compound & symmetry & case & functional & remark & result & experimental value \\
\hline
SrV2O6 & C2/m & - & r²SCAN+rVV10 & - & ρ_calc 3.62 g/cm³; decomposition energy ΔEd (compound minus competing phases) 41 meV/atom; cohesion energy 6.04 eV atom⁻¹ & - \\
Sr2N & R-3m & - & DFT (PBEsol) & - & elastic modulus C13 4.77 GPa; elastic modulus C33 45.26 GPa; elastic modulus C44 2.44 GPa; Poisson's ratio (Voigt–Reuss–Hill average) 0.322 & - \\
A15 Nb3Sn & - & - & r2SCAN meta-GGA & - & ρ_calc 8.841 g/cm³; avg. NN distance rNN 2.731 Å; a 5.305 Å; average nearest-neighbor distance at the 12-coordinate Sn site 2.966 Å & density 8.92 g/cm³, a = 5.28 Å (Cr3Si type (cP8), Nb-rich side) \\
KSiSb & P6_3mc & - & r2SCAN meta-GGA & - & ρ_calc 3.35 g/cm³; cohesion energy 2.89 eV atom⁻¹ & - \\
Ba2Bi & I4/mmm & - & DFT (PBE) & - & average volume per atom 46 Å3/atom & - \\
CaZrNi2Bi2 & P-4m2 & - & r2SCAN meta-GGA & - & average volume per atom 21 Å3/atom & - \\
LiYb2ZnSnSb & P3m1 & NSP calculation & r2SCAN meta-GGA & - & average volume per atom 23 Å3/atom & - \\
Sr2EuSbO6 & R-3 & - & r2SCAN meta-GGA & - & computed electronic band gap 0.6 eV & - \\
Li2CaSn & Fm-3m & - & r²SCAN+rVV10 & - & formation energy per atom -0.6 eV atom⁻¹ & - \\
Ti3CN2 & I4/mmm & - & DFT (PBEsol) & - & phonon-limited basal-plane resistivity at room temperature 13.55 μΩ·cm; c-axis electron-phonon resistivity at room temperature 17.28 μΩ·cm; EPC constant λ 0.480; electronic mean free path ℓ at room temperature 6.148 nm & - \\
tetragonal SrC2 & I4/mmm & uniaxially strained by +2% along [110], zero transverse strain & DFT (PBE) & - & computed electronic band gap 1.8 eV & - \\
NbSeCl & R3m & gap: own, wavelength: 589, thickness: 500 & r²SCAN with independent particles and r²SCAN's gap, where absorption reaches 1 per μm & by direct transitions alone, 0.28 eV above the indirect gap & E(α = 1 μm⁻¹) 1.42 eV & - \\
ordered Ge0.25Si0.75C & P3m1 & under 20 GPa & GW (G0W0@PBE) & - & computed electronic band gap 2.0 eV & - \\
InTe & R3m & ultrathin sheet, 2L & PBE+D3(BJ) & - & cleavage energy Ecl 0.3 J/m2 & - \\
Ti2VCo6Ge3 & I4/mmm & - & r2SCAN meta-GGA & - & formation energy per atom -0.4 eV atom⁻¹ & - \\
Mn4NCl5 & I-4 & - & r²SCAN+U & - & magnetization M 0.0 μB per atom & - \\
SiC & P3m1 & +1.5% equibiaxial strain in (0001), other strain components zero & PBE0@PBE & - & computed electronic band gap 2.2 eV & unstrained SiC (2H, P63mc): band gap 3.3 eV \\
(11-20) CoAl3 surface & R-3m & 8.4 Å slab & DFT (PBEsol) & - & DOS within ~0.2 eV of EF 0.699 states/eV per atom; near-EF spin polarization -34.43 %; largest on-site spin moment 1.067 μ_B & - \\
LuTcB4 & P6/mmm & - & r2SCAN meta-GGA & - & average volume per atom 10 Å3/atom & - \\
CoAuAl2 & Fm-3m & - & r2SCAN meta-GGA & - & lowest optical phonon frequency at Γ (imaginary shown as negative) 110.9 1/cm & - \\
SnGeSi4 & Cm & (010) surface, 4.0 Å film, hydrogen-capped & WC & doubtful: it includes the strain energy of another functional's geometry & surface energy referenced to the bulk and molecular H2 0.140 J/m2 & - \\
TiAl2 & P-3m1 & - & DFT (PBEsol) & - & lowest optical phonon frequency at Γ (imaginary shown as negative) 136.1 1/cm & - \\
NbRuCo2 & P4/mmm & - & SevenNet-l3i5 (machine-learned potential) & without LO-TO splitting & highest optical phonon frequency at Γ 229 1/cm & - \\
Pd3Tl2S2 & R-3m & - & DFT (PBEsol) & - & phonon-limited electrical resistivity at room temperature in the lowest-resistivity direction 53.36 μΩ·cm; resistivity anisotropy ρ_max/ρ_min 1.01; phonon contribution to the electrical resistivity at 77 K (Ziman formula) 10.52 μΩ·cm; relative temperature coefficient of the electron-phonon resistivity, d(ln ρ)/dT, at room temperature 0.35 % per K; Drude relaxation time at room temperature 10.5 fs; ħω_p (PBEsol) 2.94 eV & - \\
Ac2NiO4 & I4/mmm & - & r²SCAN+U & - & ρ_calc 9.38 g/cm³; decomposition energy ΔEd (compound minus competing phases) -21 meV/atom & - \\
c-BN & - & under uniaxial strain of -3% in the [110] direction & non-SCC DFTB (tight binding) & - & average volume per atom 6 Å3/atom & unstrained BN (F-43m): volume 5.91 Å³/atom (diffraction) \\
RhGeAs & Pmn2_1 & - & r2SCAN meta-GGA & - & magnetization M 0.0 μB per atom & - \\
LiBaRhF6 & P312 & - & r2SCAN meta-GGA & - & electronic dielectric constant 2.39; min ω_opt(Γ) 64 1/cm; highest zone-centre phonon wavenumber with the longitudinal-optical (LO) correction 593 1/cm; average frequency ω_avg of the polar lattice vibrations 87 1/cm & - \\
Pd3Cd & I4/mmm & - & r2SCAN meta-GGA & - & formation energy per atom -0.3 eV atom⁻¹ & - \\
TiNb2CN2 & I4/mmm & - & r2SCAN meta-GGA & - & average volume per atom 11 Å3/atom & - \\
InAlCm2O6 & P21/c & - & r2SCAN meta-GGA & - & largest local moment 6.38 μ_B; magnetization 0.00 T; min(E_non-FM) − EFM -10.6 meV per magnetic atom & - \\
La2Pd2Pb & P4/mbm & - & r²SCAN+rVV10 & - & computed electronic band gap 0.0 eV & - \\